Simulation summary

Compound  Symmetry  System  Functional  Mean atomic volume [Å³/atom]  experimental value
La3Co2Si2N3  I4/mmm  -  r²SCAN  16  -
AlCNbTi  P-6m2  -  PBE  14  -
TlSbTe2  R-3m  -  r2SCAN+rVV10  33  volume = 32.93 Å³/atom (diffraction)
Na2SiTe4Zn  C2  -  r2SCAN+rVV10  31  -
Cu6LiPd  I4/mmm  -  r²SCAN  12  -
HfMnP2  P-3m1  -  r²SCAN  17  -
zinc-blende SZn  F-43m  pressurized to 2.5 GPa  PET-OMAD-S (machine-learned potential)  19  SZn (F-43m) at ambient pressure: volume = 19.09 Å³/atom (diffraction)
KIF  I4/mmm  -  r2SCAN+rVV10  27  -
TlCaI3  R3c  -  HSEsol  42  -
Cl2Li5N  R-3m  -  r2SCAN+rVV10  13  -
Ca3Cu2P4Zn2  P-3m1  -  r²SCAN  19  volume = 18.71 Å³/atom (diffraction)
As2BaCu4  R-3m  -  r2SCAN+rVV10  18  volume = 18.09 Å³/atom (diffraction)
LiC  Immm  -  PBE+D3  12  volume = 11.99 Å³/atom (diffraction)
Cr2MnSe4  Fd-3m  -  r2SCAN+rVV10  21  -
BiBrO2Sr  Cmcm  -  r²SCAN  21  volume = 20.88 Å³/atom (diffraction)
AgAuH6K2  I4/mmm  -  HSE06  15  -
Ca3Mn2N2F4  Immm  -  r²SCAN  14  -
PtScZn2  Fm-3m  -  r²SCAN  15  -
2H-Ag  -  +1% equibiaxial strain in (0001)  PBEsol  17  unstrained Ag (P63/mmc): volume = 17.81 Å³/atom (diffraction)
ceria (CeO2)  Fm-3m  +2% equibiaxial strain in (001)  LAK  14  unstrained CeO2 (Fm-3m): volume = 13.18 Å³/atom (298 K, diffraction)
TlAlSi2Te6  P312  -  HSEsol  30  -
rock-salt OSr  Fm-3m  +0.75% equibiaxial strain in (001)  rigid-ion Morse (force field)  17  unstrained OSr (Fm-3m): volume = 17.19 Å³/atom (298 K, diffraction)
arsenopyrite-type RuSbTe  -  -  r²SCAN  22  -
AgBiP2S6  P-1  -  r2SCAN+rVV10  22  volume = 21.67 Å³/atom (293 K, diffraction)
CsSnI3  C2/m  -  r2SCAN+rVV10  45  CsSnI3 (Pnma): volume = 43.59 Å³/atom (300 K, diffraction)
Be(N3)Cl  Pmma  -  r2SCAN+rVV10  14  -
As6Ba3Mn2Ni4  Fmmm  -  r²SCAN  21  -
Mn3IrH  P63/mmc  -  r²SCAN  12  -
Al2K2O7Sb2  P-3m1  -  r²SCAN  17  volume = 17.00 Å³/atom (293 K, diffraction)
As2Au4Sr  R-3m  -  r²SCAN  21  -
CHfN2Ta2  P3m1  -  PET-MAD-S 1.6 (machine-learned potential)  11  -
SrZn5  P6/mmm  -  PET-OMat-S (machine-learned potential)  19  SrZn5 (Pnma): volume = 19.59 Å³/atom (diffraction)